Computed values

1. cubic LaNi2 (111)/cubic Si (111) Schottky contact: r²SCAN+rVV10 with HSE06 band edges (remark: this method failed a lab check: a barrier's change between two metals on one substrate) Schottky barrier height for electrons 0.576 eV, Schottky barrier height for holes 0.540 eV
2. ScFe2Al4 in I4/mmm: r2SCAN logarithmic volume derivative of the magnetic moment 1.36, bulk modulus 103 GPa
3. K2PbSi4O10 in P-1: r2SCAN main component Vzz of the EFG tensor at Pb -20.9 ×10²¹ V/m², ηQ(Pb) 0.68
4. MgB2C2 in Pnnm, electrons: r²SCAN+SOC (PF/τ)_max (300 K, abs(S) ≥ 100 μV/K) 17 ×10¹⁰ W/(m K² s)
5. ottemannite ditin trisulfide: HSE06+SOC S (undoped, τ ∝ 1/DOS, 600 K) 174 μV/K, S (undoped, τ ∝ 1/DOS, 900 K) 114 μV/K
6. P21/c MoO2(100) on Pnna BiNbO4(010): r²SCAN+rVV10 minimum atom–atom distance between film and substrate 2.15 Å, interface dipole Δ 1.32 eV
7. ordered CdSe0.8Te0.2 in I-4, (100) slab, 14.6 Å film: HSE03 calculated Eg (direct) 1.393 eV [experiment: CdSe0.8Te0.2 (alloy, P63mc): band gap = 1.56 eV (film, optical absorption)]
8. Ti4CN3 in Cmmm, +0.8% uniaxial strain along [010]: PBEsol density of states within about 0.2 eV of the Fermi energy 0.363 states/eV per atom, strain energy 0.930 meV atom⁻¹, σ_uniaxial (tensile > 0) 4.298 GPa